- 3R-cuprous ferrite: Boltzmann equation in r2SCAN+U (remark: without scattering by spins) r2SCAN+U Boltzmann-transport phonon thermal conductivity anisotropy factor (highest/lowest direction) at T = 300 K 1.90, lattice thermal conductivity along the least conductive direction at 300 K (BTE, r2SCAN+U) 17.14 W/(m·K), average lattice thermal conductivity at 300 K (r2SCAN+U) 22.28 W/(m·K) [measured: thermal conductivity = 6 W/(m K) (304 K)]
- RhAu$_2$Zn$_4$ [No. 139]: DFT (r2SCAN) C11 181 GPa, C12 67.6 GPa, C13 110 GPa, C33 141 GPa, C44 36.6 GPa, C66 4.5 GPa
- Fe$_2$CoAl [No. 71]: DFT (r2SCAN) N_3d(E$_F$) of Fe in states/(eV·Fe atom) 0.59, N_3d(E$_F$) of Co in states/(eV·Co atom) 0.59, N_3p(E$_F$) of Al in states/(eV·Al atom) 0.22
- YAgPb [No. 194]: DFT (PBEsol) N(E) within ~0.2 eV of E$_F$ 0.603 states/eV per atom, arithmetic mean of the Voigt and Reuss shear moduli 34.53 GPa, aggregate Young's modulus Y (VRH) 89.18 GPa, elastic stiffness constant C$_{11}$ 140.6 GPa, elastic stiffness constant C$_{12}$ 68.45 GPa, elastic stiffness constant C$_{13}$ 47.15 GPa
- Ca$_2$AgAu$_3$Ga$_4$ [No. 115]: DFT (r2SCAN) Ga 4p orbital occupancy per atom 2.6, centre of gravity of the occupied Ga 4p states with respect to the Fermi energy -3.07 eV
- Cd$_3$S$_2$Te [No. 9]: DFT (PBEsol) (remark: doubtful: it relaxed to a cell whose proportions differ from the given one's by over 8%) relative energy E$_{rel}$ (reference: Imm2 ordering) -1.874 meV/atom
- double perovskite Cs$_2$NaScF$_6$, vacancy on the sodium sublattice (V$_{\mathrm{Na}}$): r2SCAN with HSE06 band edges (remark: further charges may be stable) ZPL (e⁻ capture at q = 0) 7.28 eV, Franck-Condon shift d$_{FC}$ for capture of an electron by a center of charge 0 1.98 eV, average phonon energy for electron capture in charge state 0 33 meV, lower-bound Huang-Rhys factor for capture of an electron by the defect with charge 0 60.1, classical electron capture barrier for charge state 0 3.54 eV, PL band maximum ħω_max for radiative capture of a CBM electron in charge state 0 5.30 eV
- Zr4SnSiC2 [P-6m2]: DFT (r2SCAN) product of resistivity and electron mean free path along the least favourable axis 47.6 ×10⁻¹⁶ Ω m²
- Cs$_2$NH$_5$ [No. 8], neutral vacancy on the hydrogen sublattice (V$_{\mathrm{H}}$) (site 1 of 4), 32-atom cell, from the pure elements: hybrid DFT (HSE06) energy of formation 0.85 eV
- NbMoCo [I4mm]: DFT (r2SCAN) N(E) within ~0.2 eV of E$_F$ 0.970 states/eV per atom, average electron speed at the Fermi level 3.927 10⁵ m/s
- Y$_3$AlC$_3$ [No. 51], electron transport: r2SCAN + spin-orbit coupling (remark: The undoped crystal's own electrons and holes change the coefficient by 10 μV/K or more up to 10²¹ per cm³ at 300 K, up to 10²¹ at 600 K and up to 10²¹ at 900 K, and the second set's often at heavier doping and lower temperature too. Those values, of which some even have their sign reversed, hang on the overlap, and on giving electrons and holes the same relaxation time. r2SCAN can close a real gap. HSE06 gives these bands no gap) thermoelectric power at 900 K and a carrier density of 1e+18 cm⁻³ -2 μV K⁻¹, thermoelectric power at 900 K and a carrier density of 1e+19 cm⁻³ -2 μV K⁻¹
- VMoCr2 intermetallic [Fm-3m]: DFT (r2SCAN) nearest-neighbour bond length d(Mo–Cr) 2.58 Å, nearest-neighbour bond length d(V–Cr) 2.58 Å
- C6Al2Cl10N2S4 [P-1], -1% uniaxial strain along [001]: r2SCAN+D3(BJ) strain energy 0.029 meV/atom, σ (uniaxial, tension positive) -0.048 GPa
- C16H14N2O4Pb [C2/c], (010) surface, ending in 2 O over 2 H, from the bulk band edges: r2SCAN+rVV10 valence band maximum below the vacuum level 6.34 eV
- delafossite CuAlO2 [R-3m]: DFT (r2SCAN) static k value 9.1 [measured: static permittivity = 9.3 (single crystal, in the basal plane, infrared reflectance and fringe fit)]
- post-perovskite calcium iridate: DFT (r2SCAN) u$_{rms}$(Ca) along a at 298 K 0.068 Å, rms displacement of Ca along the b axis at 298 K 0.075 Å, u$_{rms}$ of Ca along c at 298 K 0.083 Å, u$_{rms}$(Ir) along a at 298 K 0.047 Å, rms displacement of Ir along the b axis at 298 K 0.054 Å, u$_{rms}$ of Ir along c at 298 K 0.051 Å
- Fe4Rh2Pd5 [C2/m]: r2SCAN + spin-orbit coupling magneto-crystalline anisotropy energy density K$_{MCA}$ 0.23 MJ/m³, anisotropy energy E$_{ani}$ 0.054 meV per magnetic atom, magnetocrystalline anisotropy field μ₀H_A 0.46 T, hardness parameter κ 0.43, upper limit of the energy product 284 kJ/m³, spin-only magnetisation 1.24 T
- MgNb4S8 [P63/mmc]: DFT (r2SCAN) average volume per atom 19.3 Å3/atom
- MgIn$_8$Ga$_2$ [No. 65]: DFT (r2SCAN) ΔE$_f$ 0.03 eV per atom
- C4H6As10 [P21/c]: HSE06+D3(BJ) (remark: doubtful: it includes the strain energy of another functional's geometry) ΔE$_f$ 0.57 eV per atom
- Ca$_2$LaZn$_2$Ga$_2$ [No. 166]: DFT (r2SCAN) C11 109 GPa, C12 16.1 GPa, C13 20.5 GPa, C33 21.5 GPa, C44 25.1 GPa, C14 5.7 GPa
- Li$_5$Mn$_3$O$_8$ [No. 1]: r2SCAN+U shifted to the HSE06 gap n(589 nm, E nearly ⊥ ac) 2.14, refractive index n for 589 nm light polarised at 26° to the c axis 2.29, refractive index n at 26° from [100] (λ = 589 nm) 2.35
- Gd$_3$ZnO [No. 221]: DFT (r2SCAN) interband contribution to ε$_2$ at 0.5 eV 46, interband contribution to ε$_2$ at 0.75 eV 33, interband contribution to ε$_2$ at 1 eV 25, interband contribution to ε$_2$ at 1.25 eV 22, interband contribution to ε$_2$ at 1.5 eV 22, interband contribution to ε$_2$ at 2 eV 17
- Ca3Ti5O12 [C2/c]: hybrid DFT (HSE06) largest unsigned sphere-projected magnetic moment among titanium sites 0.69 μB